## Au3GaBi2 in I4/mmm, on the lattice of Au3SnBi2
SevenNet-0 (machine-learned potential) results
remark: without LO-TO splitting
ω_max(Γ): 200 cm⁻¹

## Bi2In3 in P-3m1, at the lattice parameters of In3Sb2
MACE-MPA-0 (machine-learned potential) results
remark: without LO-TO splitting
ω_max(Γ): 101 cm⁻¹

## AgAu2Zn in P4/mmm, at a pressure of 16 GPa
HSE results
remark: without LO-TO splitting
ω_max(Γ): 211 cm⁻¹

## AuC2N3 in Cmcm, +2.4% biaxial strain parallel to (001)
rVV10 results
remark: without LO-TO splitting
ω_max(Γ): 2346 cm⁻¹

## Au8Pd3 in C2/m
PET-MAD-S 1.6 (machine-learned potential) results
remark: without LO-TO splitting
ω_max(Γ): 150 cm⁻¹

## O3SiSr in Pm-3m
HSE results
remark: without LO-TO splitting
ω_max(Γ): 643 cm⁻¹

## orthorhombic PdSe2
PET-MAD, harmonic, on a structure that the potential relaxed and DFT didn't results
remark: without LO-TO splitting
ω_max(Γ): 263 cm⁻¹
experiment: highest zone-centre phonon 271.5 cm⁻¹ (orthorhombic puckered pentagonal layered, 300 K, Raman)

## Zr5Ti7O24 in P2
r²SCAN results
remark: without LO-TO splitting
ω_max(Γ): 811 cm⁻¹

## Be2MgCdSe4 in I-4
HSE results
remark: without LO-TO splitting
ω_max(Γ): 504 cm⁻¹

## Ta5V in Cmmm, +1.5% biaxial strain parallel to (010)
r²SCAN results
remark: without LO-TO splitting
ω_max(Γ): 218 cm⁻¹

## MgTi in P4/nmm
EAM (force field) results
remark: without LO-TO splitting
ω_max(Γ): 291 cm⁻¹

## Mn3Co20B6 in Fm-3m
r²SCAN results
remark: without LO-TO splitting
ω_max(Γ): 571 cm⁻¹

## AlC3Ta4 in P6_3/mmc
revPBE results
remark: without LO-TO splitting
ω_max(Γ): 696 cm⁻¹
experiment: highest zone-centre phonon 685 cm⁻¹ (α, highest Raman-active mode, E1g, Raman spectroscopy)

## K2LiP in R3m
optB88-vdW results
remark: doubtful: it relaxed to a cell whose proportions differ from the given one's by over 8%; without LO-TO splitting
ω_max(Γ): 296 cm⁻¹

## Al2GaIn2Sb5 in Imm2
r²SCAN results
remark: without LO-TO splitting
ω_max(Γ): 311 cm⁻¹

## Ag2Sb in Fm-3m
BEEF-vdW results
remark: without LO-TO splitting
ω_max(Γ): 120 cm⁻¹

## cubic F6MgZr
GGA-PBEsol results
remark: without LO-TO splitting
ω_max(Γ): 646 cm⁻¹

## AgCuSn in Imm2
GGA-PBEsol results
remark: without LO-TO splitting
ω_max(Γ): 173 cm⁻¹

## InScCu4 in F-43m
r²SCAN results
remark: without LO-TO splitting
ω_max(Γ): 305 cm⁻¹

## eta-CCo2Mo4
r²SCAN results
remark: without LO-TO splitting
ω_max(Γ): 665 cm⁻¹

## AlCo4Pt4 in I4/mmm
SevenNet-0 (machine-learned potential) results
remark: without LO-TO splitting
ω_max(Γ): 308 cm⁻¹

## Mo3Zr4 in C2/m
PET-OMat-S (machine-learned potential) results
remark: without LO-TO splitting
ω_max(Γ): 209 cm⁻¹

## InGa5Te3Se3 in Cm, +2% uniaxial strain along [010], other dimensions held
r²SCAN+D3(BJ) results
remark: without LO-TO splitting
ω_max(Γ): 291 cm⁻¹

## BaCaNi in P2_1/m
PET-OMat-S (machine-learned potential) results
remark: without LO-TO splitting
ω_max(Γ): 179 cm⁻¹